Calculations on LaAlBr6 [P-1] with an estimate of Ce³⁺'s light (PBEsol ΔSCF and a learned potential's force constants) yield an estimated Stokes shift of Ce³⁺ of 0.20 eV and an estimated width of each of Ce³⁺'s two emission bands at 300 K of 170 meV.

With r²SCAN, we obtain for Nb14RhZn [Cmmm] a resistivity times mean free path along worst axis of 14.0 ×10⁻¹⁶ Ω m².

Calculations on Nd2OSeF2 [P6_3/m] with r²SCAN yield an electron effective mass of 1.20 m_e.

Calculations on LaP5 [P2_1/m] with r²SCAN yield a bulk over shear modulus of 1.79, a longitudinal sound speed of 4.81 km/s, a transverse sound speed of 2.72 km/s, a mean sound speed of 3.03 km/s, a Debye temperature of 321 K and a minimum lattice thermal conductivity of 0.72 W/(m K).

Calculations on Tl2AgCuF8 [P-1] with r²SCAN yield a states at Fermi level with spin-orbit coupling of 0.14 per eV per atom.

With a dielectric-dependent hybrid with spin–orbit coupling, we obtain for KTa0.5Nb0.5O3/SrHfO3 on SrHfO3(001) (remark: this method failed a lab check: barrier for electrons) an electron barrier from the first layer into the second of 2.728 eV.

With r²SCAN, we obtain for a-SiO2–La2O3–TiO2 (69.9 mol% SiO2, 20.5 mol% La2O3, 9.6 mol% TiO2) (remark: a learned potential made the glass) a formation energy of -3.234 eV/atom.

With r²SCAN, we obtain for ScPt6Cu5 [P2/m] a states at Fermi level with spin-orbit coupling of 0.41 per eV per atom and a cohesive energy with spin-orbit coupling of 4.94 eV/atom.

Calculations on CrCo7 [P4/mmm] with r²SCAN (remark: doubtful) yield a largest spin moment on one atom of 2.569 μB.

With r2SCAN+rVV10 with HSE06 band edges, we obtain for Cl(O) in V2O5 [Cmcm] (site 8f at 0 0.04 0.12) an emission width at 300 K (hole capture at charge 0) of 0.44 eV.

With r²SCAN, we obtain for Ta3Nb4Mn [P4/mmm] a formation energy of 0.03 eV/atom.

Calculations on CaMo6Te6 [P-6] with r2SCAN+rVV10 yield a permittivity at 633 nm (ε1) of 16 and a permittivity at 633 nm (ε2) of 13.

With HSE06 with spin–orbit coupling, we obtain for the interface of Ge1−xSnx (x = 0.03125) with AlAs1−xSbx (x = 0.1875), coherently strained to (110)-oriented GaAs a hole barrier from the first layer into the second of 0.900 eV, a calculated first layer's gap of 0.579 eV and a calculated second layer's gap of 1.402 eV.

With r2SCAN shifted to the HSE06 gap, we obtain for SrMoON2 [P2_1/c] a calculated onset above band gap of 0.28 eV, an onset of direct absorption at 10 per μm of 2.85 eV, a direct absorption at 589 nm of 3.7 per μm and an efficiency of an ideal solar cell 0.5 μm thick by direct absorption of 25.3 %.

Calculations on KBeMnSe3 [Cmcm] with r²SCAN yield a formation energy of -1.02 eV/atom.

With r2SCAN+U, we obtain for SrFe2(PO4)2 [P21/c] a bulk over shear modulus of 1.84, a longitudinal sound speed of 5.94 km/s, a transverse sound speed of 3.34 km/s, a mean sound speed of 3.71 km/s, a Debye temperature of 478 K and a minimum lattice thermal conductivity of 1.3 W/(m K).